Calculated properties

| Crystal | Space group | Case | Theory | Volume per atom [Å3/atom] | expt. |
|---|---|---|---|---|---|
| orthorhombic MoMgBiLiO6 | Pnma | - | DFT-r2SCAN | 13.9 | - |
| tetragonal ZnCu2Sr2O2S2 | I4/mmm | - | AM05 | 15.4 | - |
| tetragonal FeMnLaSi2 | I-4m2 | - | DFT-r2SCAN | 17.7 | - |
| tetragonal Au4MnY | P4/mmm | - | DFT-r2SCAN | 18.9 | - |
| hexagonal BeHf2GeTe | P-6m2 | - | r2SCAN+rVV10 | 18.0 | - |
| cubic nickel diantimonide (NiSb2) | Pa-3 | no spin | r2SCAN+rVV10 | 20.3 | NiSb2 (Pnnm): volume = 19.00 Å³/atom (diffraction) |
| tetragonal Fe2YMg2 | I4/mmm | - | DFT-PBEsol | 18.6 | - |
| Sc2BiSe | R-3m | - | DFT-r2SCAN | 23.6 | - |